When CdTe (F-43m) is measured, the volume is 34.01 Å³/atom (diffraction). With PET-OMat-S (machine-learned potential), we obtain for zinc-blende CdTe in F-43m a cell volume per atom of 36.4 Å^3/atom.